Within r2SCAN, BaRaCaSeO6 (F-43m, no. 216) is found to have a heat of formation of -2.33 eV/atom. Ag3Al5 (C2/m, no. 12) was studied in r2SCAN, where its second-order elastic constant C11 equals 163 GPa, its second-order elastic constant C12 equals 64.7 GPa, its second-order elastic constant C13 equals 71.0 GPa, its second-order elastic constant C22 equals 135 GPa, its second-order elastic constant C23 equals 86.5 GPa and its second-order elastic constant C33 equals 144 GPa. MgSb2Te4 (R-3m, no. 166) was studied in AMSET without the carriers' screening of phonons (r2SCAN's bands fitted to HSE06's, with spin-orbit coupling), where its relative contribution of polar optical phonons to hole scattering in the pure crystal at 600 K equals 97 %, its p-type power factor anisotropy at 600 K (AMSET, best-axis peak over worst-axis value at the same doping) equals 4.3, its maximum p-type power factor along the best axis at 600 K from AMSET equals 5.3 μW/(cm K²), its σ (p = 10¹⁹ cm⁻³, 600 K, AMSET) equals 128 S/cm and its AMSET carrier mobility at a p-type doping level of 10¹⁹ cm⁻³ and T = 600 K equals 79 cm² V⁻¹ s⁻¹. Within r2SCAN with HSE06's shift, amorphous Sn71Hf29 oxide (remark: a learned potential made the glass) is found to have an optical constant n at 633 nm of 2.061. Within r2SCAN, MgSe2 (R-3m, no. 166) is found to have an energy above the hull (EAH) of 117 meV/atom, an E_coh of 3.13 eV/atom and a calculated density of 4.07 g/cm³. Within r2SCAN, Mg6PtCu5 (Cmmm, no. 65) is found to have a ρλ product along the least favorable axis of 10.3 ×10⁻¹⁶ Ω m². Within HSE06+D3, C8H6N2O2S4 (P-1, no. 2) (at 3 GPa) is found to have a lattice parameter along the a axis of 4.523 Å, a lattice constant b of 5.410 Å, a cell parameter along the c axis of 9.869 Å, a calculated density of 2.028 g/cm³, an average nearest-neighbor distance ⟨dNN⟩ of 1.290 Å and a shortest center-to-vertex distance in the N coordination polyhedron of 1.362 Å. When C8H6N2O2S4 (P-1) is measured, a = 4.733, b = 5.627, c = 10.879 Å (single crystal, 298 K, single-crystal X-ray diffraction, on the paper's own axes). LuGa (Cmcm, no. 63) was studied in r2SCAN, where its magnetic polarization J equals 0.051 T and its spin polarization at the Fermi level equals 25 %. The (100) surface of Ag2ZnO2 (P41212) was studied in r2SCAN (remark: may be polar), where its surface energy equals 0.97 J/m2. TiNbNi6 (P-6m2, no. 187) was studied in r2SCAN, where its volume equals 11.7 A^3/atom. HfTiN2 (I41/amd) was studied in PBEsol + spin-orbit coupling, where its plasma frequency equals 7.5 eV, its root mean square electron velocity on the Fermi surface equals 0.76 ×10⁶ m/s, its spin-summed density of states at the Fermi energy equals 0.38 per eV per atom, its Eliashberg coupling constant λ equals 0.83, its transport electron-phonon coupling constant equals 1.11 and its median phonon energy weighted by α_tr²F(ω)/ω equals 23 meV. Within r2SCAN, NaBaNdGe3O9 (P212121, no. 19) is found to have an absolute value of the nuclear quadrupole coupling constant of barium of 65.5 MHz and a highest NQR transition frequency for Ba of 34.9 MHz. Within r2SCAN+U, AgCo2F6 (P-1, no. 2) is found to have a second-order elastic constant C24 of -7.0 GPa, a second-order elastic constant C25 of 3.3 GPa, a second-order elastic constant C26 of 5.1 GPa, a second-order elastic constant C34 of -2.7 GPa, a second-order elastic constant C35 of 6.4 GPa and a second-order elastic constant C36 of 0.2 GPa. ordered Rb0.5Li0.5Br (Cmcm, no. 63) was studied in r2SCAN+rVV10 (remark: has imaginary modes), where its high-frequency edge of the phonon DOS equals 372 1/cm and its highest LO phonon frequency at Γ equals 372 1/cm. Within r2SCAN, Mg2Ir5InSi2 (P4/mbm, no. 127) is found to have a perceptual lightness L* of 80, an a* (CIELAB colour) of -2, a CIELAB yellow-blue coordinate b* of 7 and a C* (CIELAB color) of 7. La3Rh2PdSn3 (P-62m, no. 189) was studied in r2SCAN, where its interband contribution to ε2 at 0.5 eV equals 23, its interband contribution to ε2 at 0.75 eV equals 13, its interband contribution to ε2 at 1 eV equals 20, its interband contribution to ε2 at 1.25 eV equals 28, its interband contribution to ε2 at 1.5 eV equals 26 and its interband contribution to ε2 at 2 eV equals 22. Within r2SCAN+rVV10 with HSE06 band edges, R-3m KHoS2(10-14) on Pnma SnS(100) (remark: 4f levels left out) is found to have a VBM of the film relative to the substrate of -1.36 eV. Within r2SCAN, KTlF3 (P-1) is found to have an energy offset between the first and second valence bands of 1.56 eV. NiSeO2 (P1, no. 1) was studied in r2SCAN+U, where its electron band mass equals 1.90 mₑ. Within HSE06, N migration by the interstitial mechanism in Cu2O (cuprite, charge -1) (remark: At the lowest form the closed shell isn't the lowest electronic state; In HSE06 the form with 2 unpaired electrons is 0.26 eV lower, and its own barrier is 1.32 eV; this method missed its lab check) is found to have an Em (3D) of 1.19 eV. VO(S2O7)(SO4) (P-1, no. 2) was studied in r2SCAN+rVV10, where its effective mass of holes at an angle of 3° to [1−10] equals 2.3 mₑ and its hole eff. mass (27° from a) equals 25 mₑ. Within r2SCAN, AcB2O4Br (P-1) is found to have an electron band mass of 1.50 mₑ. The (111) face of Ti5Os (C2/m, no. 12) was studied in r2SCAN, where its surface energy equals 2.31 J/m2. Within r2SCANh, CuSO4 (Pnma) is found to have a calculated band gap of 2.82 eV. The Ga 2p3/2 core level of chalcopyrite In0.5Ga0.5P (I-42d, no. 122) was studied in HSE06, where its core-level binding energy referenced to the VBM equals 1113.43 eV. Zr4PdAu (I422, no. 97) (same cell size and shape as Zr4PdCu) was studied in r2SCAN, where its lowest zone-center optical phonon frequency (negative if imaginary) equals 101.7 1/cm. Within r2SCAN, the neutral v_F defect (site 1 of 3) in Ag5InF8 (C2/m, no. 12) (28 atoms/cell) is found to have an average outward displacement of the defect's nearest neighbors of 0.233 Å and a largest displacement magnitude among host-lattice atoms of 0.908 Å. Within r2SCAN, La2ScCrSe6 (P21/c) is found to have a G of 33.8 GPa, an E of 87.1 GPa, a Poisson's ratio σ of 0.29, a calculated density of 5.70 g/cm³, a bulk modulus B of 67.3 GPa and a universal anisotropy index A^U of 0.40. HfSe3 (P21/m, no. 11) was studied in rev-vdW-DF2, where its magnetization M equals 0.00 Bohr magnetons per atom. Within r2SCAN, KLi2AsO4 (I-42m) is found to have a calculated band gap of 5.01 eV. LiTlSm2S4 (Cmcm) was studied in r2SCAN+rVV10 shifted to the HSE06 gap, where its refractive index extrapolated to infinite wavelength equals 2.46, its high-frequency dielectric constant equals 6.05, its real refractive index (589 nm) equals 2.63, its Δn(λ → ∞) equals 0.051, its birefringence Δn at 589 nm equals 0.063 and its lowest photon energy with direct absorption coefficient α_dir ≥ 1 μm⁻¹ equals 2.50 eV. La3Ag2Al7 (R-3m) was studied in r2SCAN, where its average atomic basin volume of lanthanum from Bader analysis equals 23.4 Å^3, its average atomic basin volume of silver from Bader analysis equals 24.5 Å^3 and its average atomic basin volume of aluminum from Bader analysis equals 19.2 Å^3.